{"compound": "Li2AgBi", "space_group": "F-43m", "method": "r2SCAN+rVV10", "mean atomic volume [A^3/atom]": 19.3, "experimental value": "volume 19.10 Å³/atom (diffraction)"}
{"compound": "PTO", "space_group": "Fd-3m", "method": "r2SCAN+U", "net spin moment [μB/atom]": 0.00}
{"compound": "fcc tin(1 1 1) slab", "system": "8.4 Å thick", "method": "DFT-PBE", "⟨dNN⟩ [Å]": 3.209, "film thickness (nucleus to nucleus) [Å]": 5.070, "min. internuclear distance [Å]": 3.209}
{"compound": "Cd4KP3", "space_group": "R-3m", "method": "hybrid DFT (HSE06)", "theoretical band-gap energy [eV]": 0.62}
{"compound": "Co3Pd", "space_group": "Pmm2", "method": "RPBE", "remark": "doubtful: it includes the strain energy of another functional's geometry", "ΔHf [eV atom⁻¹]": 0.15}
{"compound": "ZrCl2", "space_group": "P63/mmc", "method": "HSE06+D3", "theoretical band-gap energy [eV]": 1.32}
{"compound": "AlGe2Sc2", "space_group": "C2/m", "method": "DFT (r2SCAN)", "mean atomic volume [A^3/atom]": 18.4}
{"compound": "LaBC5", "space_group": "Amm2", "method": "DFT (r2SCAN)", "ΔHf [eV atom⁻¹]": -0.24}